Simulation summary

1. GaBa₂Sb₂ in C2/m: r2SCAN+rVV10 energy above hull 100 meV/atom, cohesive energy 3.57 eV/atom, states at Fermi level 0.62 per eV per atom, unenhanced Sommerfeld coefficient 7.30 mJ/(mol K²), density 5.61 g/cm³, formation energy with spin-orbit coupling -0.960 eV/atom
2. NiMnO2(OH) in Cmc21: r2SCAN+U isochoric heat capacity (50 K) 8.4 J/(mol K), isochoric heat capacity (100 K) 33.0 J/(mol K), isochoric heat capacity (200 K) 74.4 J/(mol K), isochoric heat capacity (298 K) 97.8 J/(mol K), isochoric heat capacity (600 K) 125.4 J/(mol K), isochoric heat capacity (1000 K) 136.8 J/(mol K)
3. AgSBr in C2/m: r2SCAN+rVV10 energy above hull 53 meV/atom, cohesive energy 2.81 eV/atom, states at Fermi level 0.34 per eV per atom, unenhanced Sommerfeld coefficient 2.40 mJ/(mol K²), density 5.10 g/cm³
4. ZnPd₂Ba₆ in P3̄1m: DFT (r2SCAN) energy above hull 43 meV/atom, cohesive energy 2.75 eV/atom, states at Fermi level 0.49 per eV per atom, unenhanced Sommerfeld coefficient 10.44 mJ/(mol K²), density 4.27 g/cm³
5. V₂PtSe₇ in C2/m: r2SCAN+rVV10 energy above hull 79 meV/atom, cohesive energy 4.06 eV/atom, states at Fermi level 0.16 per eV per atom, unenhanced Sommerfeld coefficient 3.7 mJ/(mol K²), density 6.81 g/cm³, formation energy with spin-orbit coupling -0.566 eV/atom
6. ZnZrSc₂ in P4mm: DFT (r2SCAN) energy above hull 85 meV/atom, cohesive energy 3.94 eV/atom, states at Fermi level 0.87 per eV per atom, unenhanced Sommerfeld coefficient 8.24 mJ/(mol K²), density 4.74 g/cm³
7. vacancy-ordered double perovskite Cs2PtBr6 in Fm-3m: r2SCAN+rVV10 isochoric heat capacity (50 K) 122.4 J/(mol K), isochoric heat capacity (100 K) 180.9 J/(mol K), isochoric heat capacity (200 K) 211.5 J/(mol K), isochoric heat capacity (298 K) 217.8 J/(mol K), isochoric heat capacity (600 K) 223.2 J/(mol K), isochoric heat capacity (1000 K) 224.1 J/(mol K)
8. PtV in Pmma: DFT (r2SCAN) energy above hull 34 meV/atom, cohesive energy 5.82 eV/atom, states at Fermi level 0.65 per eV per atom, unenhanced Sommerfeld coefficient 3.06 mJ/(mol K²), density 14.27 g/cm³, formation energy with spin-orbit coupling -0.640 eV/atom
9. RhMnBaP₂ in I4̄m2: PBEsol+DMFT electronic heat capacity coefficient γ 8.430 mJ/(mol K²)
10. amorphous In₃₃.₇Mg₇.₉O₅₈.₄: r2SCAN+rVV10 (remark: a learned potential made the glass) vibrational entropy at 300 K 2.60 k_B per atom, zero-point energy 61.3 meV/atom
11. Co₄RhFe in Amm2: PBEsol+DMFT electronic heat capacity coefficient γ 67.14 mJ/(mol K²)
12. ZrMoIr6 in P4/mmm: PBEsol+DMFT electronic heat capacity coefficient γ 7.672 mJ/(mol K²)
13. Mo₂Sc₂C₃ in C2/m: PBEsol+DMFT electronic heat capacity coefficient γ 6.657 mJ/(mol K²)
14. SrAg2 in Imma: DFT (r2SCAN) isochoric heat capacity (50 K) 44.1 J/(mol K), isochoric heat capacity (100 K) 64.5 J/(mol K), isochoric heat capacity (200 K) 72.0 J/(mol K), isochoric heat capacity (298 K) 73.5 J/(mol K), isochoric heat capacity (600 K) 74.4 J/(mol K), isochoric heat capacity (1000 K) 74.7 J/(mol K)
15. V₃AsN (110) in Cmcm, film thickness 5.9 Å: PBEsol+DMFT electronic heat capacity coefficient γ 17.555 mJ/(mol K²)
16. La6AgIn5 in Cmmm: DFT (r2SCAN) energy above hull 28 meV/atom, cohesive energy 3.77 eV/atom, states at Fermi level 0.82 per eV per atom, unenhanced Sommerfeld coefficient 23.0 mJ/(mol K²), density 6.83 g/cm³
17. α-MoB₂ in P6/mmm: PBEsol+DMFT electronic heat capacity coefficient γ 4.092 mJ/(mol K²); vs experiment: MoB2 (phase not stated): Sommerfeld coefficient 3.39 mJ/(mol K²)
18. V₉Ta₄ in R3̄m: DFT (r2SCAN) energy above hull 69 meV/atom, cohesive energy 5.74 eV/atom, states at Fermi level 0.97 per eV per atom, unenhanced Sommerfeld coefficient 29.6 mJ/(mol K²), density 10.1 g/cm³, formation energy with spin-orbit coupling -0.060 eV/atom
19. CuBa₂O₂F in R3̄m: DFT (r2SCAN) lowest optical phonon at the zone centre (negative if imaginary) 48.85 cm⁻¹, mean linear thermal expansion coefficient at 300 K 15.46 10⁻⁶/K, mean Grüneisen parameter at 300 K 1.218, heat capacity at constant pressure at 300 K 135.42 J/(mol K), entropy at 298.15 K 202.20 J/(mol K)
20. HfTe₄ in P4/mcc: PET-OMAD-S (machine-learned potential) lowest optical phonon at the zone centre (negative if imaginary) 60.84 cm⁻¹, mean linear thermal expansion coefficient at 300 K 8.390 10⁻⁶/K, mean Grüneisen parameter at 300 K 0.638, heat capacity at constant pressure at 300 K 122.30 J/(mol K), entropy at 298.15 K 218.10 J/(mol K)
21. Pd₂Ac₅O₁₂ in C2/m: DFT (r2SCAN) energy above hull 14 meV/atom, cohesive energy 5.74 eV/atom, states at Fermi level 0.40 per eV per atom, unenhanced Sommerfeld coefficient 17.7 mJ/(mol K²), density 8.07 g/cm³, formation energy with spin-orbit coupling -2.594 eV/atom
22. chalcopyrite CuAlS2 in I-42d: DFT (r2SCAN) volume at 300 K 18.55 Å³/atom, density at 300 K 3.46 g/cm³, static bulk modulus 88 GPa, bulk modulus at 0 K 86 GPa, bulk modulus at 300 K 85 GPa, heat capacity at constant pressure at 300 K 87.2 J/(mol K); vs experiment: volume 18.38 Å³/atom (diffraction), density 3.47 g/cm³ (chalcopyrite), bulk modulus 94 GPa (chalcopyrite)
23. AuPt₂Ba₅ in Cmcm: DFT (r2SCAN) energy above hull 63 meV/atom, cohesive energy 3.80 eV/atom, states at Fermi level 0.41 per eV per atom, unenhanced Sommerfeld coefficient 7.68 mJ/(mol K²), density 5.83 g/cm³, formation energy with spin-orbit coupling -0.637 eV/atom
24. In₉Cu₄Sc₁₁ in Cmmm: DFT (r2SCAN) energy above hull 6 meV/atom, cohesive energy 3.89 eV/atom, states at Fermi level 0.55 per eV per atom, unenhanced Sommerfeld coefficient 31.0 mJ/(mol K²), density 6.02 g/cm³
25. Na4PbO4 in P-1: DFT (r2SCAN) vibrational entropy (50 K) 18.9 J/(mol K), vibrational entropy (100 K) 66.6 J/(mol K), vibrational entropy (200 K) 162.0 J/(mol K), vibrational entropy (298 K) 234.0 J/(mol K), vibrational entropy (600 K) 378.9 J/(mol K), vibrational entropy (1000 K) 490.5 J/(mol K)
26. Bi₅GaSr₂ in I4mm: r2SCAN+rVV10 energy above hull 87 meV/atom, cohesive energy 2.92 eV/atom, states at Fermi level 0.52 per eV per atom, unenhanced Sommerfeld coefficient 9.84 mJ/(mol K²), density 8.64 g/cm³, formation energy with spin-orbit coupling -0.472 eV/atom
27. Sn₂PtPd₃La₂ in P3m1: DFT (r2SCAN) energy above hull 38 meV/atom, cohesive energy 4.96 eV/atom, states at Fermi level 0.60 per eV per atom, unenhanced Sommerfeld coefficient 11.20 mJ/(mol K²), density 9.63 g/cm³, formation energy with spin-orbit coupling -0.906 eV/atom
28. LaRb₃F₇ in Cm: DFT (r2SCAN) energy above hull 88 meV/atom, cohesive energy 4.30 eV/atom, states at Fermi level 0.23 per eV per atom, unenhanced Sommerfeld coefficient 6.1 mJ/(mol K²), density 3.70 g/cm³
29. LaScAs2 in R-3m: DFT (r2SCAN) energy above hull 56 meV/atom, cohesive energy 5.08 eV/atom, states at Fermi level 0.09 per eV per atom, unenhanced Sommerfeld coefficient 0.84 mJ/(mol K²), density 5.55 g/cm³
30. In₅Co₄Fe in P4/mmm: PBEsol+DMFT electronic heat capacity coefficient γ 62.64 mJ/(mol K²)
31. AlCoFe₂Sc₂ in C2/m, (100) biaxial strain, ε = -2%: PBEsol+DMFT electronic heat capacity coefficient γ 58.746 mJ/(mol K²)
32. defect zinc blende Si₃P₄: DFT (r2SCAN) isochoric heat capacity (50 K) 17.5 J/(mol K), isochoric heat capacity (100 K) 56.7 J/(mol K), isochoric heat capacity (200 K) 114.8 J/(mol K), isochoric heat capacity (298 K) 141.4 J/(mol K), isochoric heat capacity (600 K) 165.2 J/(mol K), isochoric heat capacity (1000 K) 170.8 J/(mol K)